First-principles data

VSCl (I-4m2) was studied in r2SCAN, where its average volume per atom equals 20 Å³ per atom.
Ag1 Ba1 Ni1 P1 (P4/nmm, No. 129) was studied in r2SCAN, where its real part of the dielectric constant at a wavelength of 633 nm equals -1.2 and its imaginary part of the dielectric function at 633 nm equals 8.8.
Within r2SCAN, a neutral Sc-site vacancy (9-fold site) in Ge1 Sc2 Si1 V2 (P4mm, No. 99) (24-atom cell) (remark: doubtful) is found to have a total magnetic moment per cell of 1.369 Bohr magnetons.
Rb3ReBr2F6 (C2/m) was studied in r2SCAN shifted to the HSE06 gap, where its refractive index at 589 nm in a direction 4° from the a axis equals 1.50, its refractive index n_b at 589 nm equals 1.52 and its refractive index at 589 nm for light polarized nearly perpendicular to the ab plane equals 1.53.
Within r2SCAN, As4 Cr1 Rh3 (Pm, No. 6) is found to have a magnetic moment of 0.0 Bohr magnetons per atom.
Ba1 Ca2 Mg1 Se4 (Cmcm, No. 63) was studied in r2SCAN+rVV10, where its elastic modulus c11 equals 92.9 GPa, its elastic modulus c12 equals 34.7 GPa, its elastic modulus c13 equals 25.6 GPa, its elastic modulus c22 equals 80.9 GPa, its elastic modulus c23 equals 26.1 GPa and its elastic modulus c33 equals 73.3 GPa.
Within r2SCAN, Bi1 In2 Pt3 (Cmcm, No. 63) is found to have a mean Bader charge on platinum atoms of -0.83 e, a mean Bader charge on indium atoms of 0.88 e and a mean Bader charge on bismuth atoms of 0.72 e.
The (111) surface of Cs3TiCl6 (C2/c) (ending in Cs over Cs and Cl, from the bulk band edges) was studied in r2SCAN+U+rVV10, where its E_vac − E_VBM equals 4.3 eV.
Ru1 W1 Zn1 (P4/nmm, No. 129) was studied in r2SCAN, where its spectral position of the reflectivity minimum equals 600 nm and its dip reflectance equals 54 %.
Ca1 Fe3 O13 P3 (P2₁/m, No. 11) was studied in r2SCAN+U and HSE06, where its highest polar LO phonon frequency equals 1244 cm^-1.
Within r2SCAN+U shifted to the HSE06 gap, Mo2 O23 P4 Si4 (P1̄, No. 2) is found to have a photon energy at which the direct absorption coefficient reaches 1 μm⁻¹ of 3.51 eV, a theoretical absorption onset relative to the band gap of 0.13 eV, a photon energy at which the direct absorption coefficient reaches 10 μm⁻¹ of 5.04 eV, an optical absorption coefficient for vertical transitions at a wavelength of 589 nm of 0.00 per μm and a maximum theoretical PV efficiency for a 0.5-micrometer-thick absorber (direct absorption only) of 0.6 %.
A dilute Ti impurity in L12 scandium trialuminide (Pm3̄m, No. 221) was studied in r2SCAN (remark: it replaces Sc), where its enthalpy of dissolution per solute atom at saturation equals 0.15 eV and its relaxation volume ΔV_rel equals -6.9 Å³ per solute atom.
Within r2SCAN+rVV10, Ge1 Mn2 Te4 (P4̄m2, No. 115) is found to have a mass density of 5.44 g cm⁻³, a decomposition energy ΔE_d (compound minus competing phases) of 65 meV/atom and an atomisation energy per atom of 3.29 eV atom⁻¹.
Na4Si2Se5 (P-1) was studied in r2SCAN, where its occupation n_3p per Si atom equals 2.4, its occupation n_4p per Se atom equals 4.9 and its occupied Se 4p band center relative to the valence band maximum equals -1.66 eV.
Within r2SCAN, N1 S2 Y3 (Immm, No. 71) is found to have an absorption cross section per unit volume of a small sphere in water from 400 to 700 nm of 37 μm²/μm³ and an absorption cross section per unit volume of a small sphere in water from 700 to 1350 nm of 12 μm²/μm³.
Within r2SCAN+U shifted to the HSE06 gap, Mg1 Mn4 O8 (P1̄, No. 2) is found to have a refractive index at 589 nm for light polarized almost perpendicular to the bc plane of 2.01, an index of refraction at 589 nm for light polarized 49° from the c-axis of 2.37 and a 589 nm refractive index along an indicatrix axis inclined at 21° to b of 2.51.
Within r2SCAN, AuAs4 (P21/c) is found to have an electronic density of states at the Fermi level N(E_F) of 0.27 per eV per atom.
Holes in Hg2Ge2As3P (C2) was studied in r2SCAN+SOC (remark: The undoped crystal's own electrons and holes change the coefficient by 10 μV/K or more up to 10¹⁹ per cm³ at 300 K, up to 10¹⁹ at 600 K and up to 10²⁰ at 900 K, and the second set's often at heavier doping and lower temperature too. Those values, of which some even have their sign reversed, hang on the gap, and on giving electrons and holes the same relaxation time. r2SCAN usually makes a gap too narrow. HSE06 gives these bands a gap of 0.04 eV), where its thermoelectric power (TEP) at 900 K with doping of 1e+18 per cubic centimetre equals -36 μV K⁻¹, its thermoelectric power (TEP) at 900 K with doping of 1e+19 per cubic centimetre equals 30 μV K⁻¹, its thermoelectric power (TEP) at 900 K with doping of 1e+20 per cubic centimetre equals 193 μV K⁻¹ and its thermoelectric power (TEP) at 900 K with doping of 1e+21 per cubic centimetre equals 102 μV K⁻¹.
Within HSE06, rhombohedral perovskite cesium germanium triiodide is found to have a theoretical direct gap E_g^dir of 1.11 eV and a theoretical band-gap energy (incl. SOC) of 1.00 eV. Experiment gives CsGeI3 (R3m) a band gap of 1.6 eV and a band gap of 1.6 eV.
Ba3 Ge2 O6 Sr1 (P3̄m1, No. 164) (+2% biaxial strain in the (10-10) plane) was studied in rSCAN (remark: doubtful), where its electron effective mass m* equals 0.93 m0.
Al1 Fe3 Y2 (P6₃/mmc, No. 194) was studied in r2SCAN, where its largest local spin moment inside an integration sphere equals 2.63 Bohr magnetons and its min E(other magnetic orders) − min E(altermagnetic orders) equals -205 meV per magnetic atom.
The (011̄2) facet of La1 O2 Y1 (R3̄m, No. 166) was studied in r2SCAN, where its electron work function equals 2.4 eV.
Cl6 Gd3 N1 (P1̄, No. 2) (at 300 K) was studied in r2SCAN, where its κ_L along a in a single 100 nm grain equals 0.60 W m-1 K-1, its lattice contribution to the thermal conductivity along b within one grain of size 100 nm equals 0.59 W m-1 K-1 and its lattice thermal conductivity κ_L of an individual 100 nm crystallite along the c axis equals 0.50 W m-1 K-1.
The (001) facet of double perovskite Ca₂MnWO₆ (O-terminated, with O and MnW beneath, from the bulk band edges) was studied in r2SCAN+U, where its surface electron affinity equals 3.1 eV.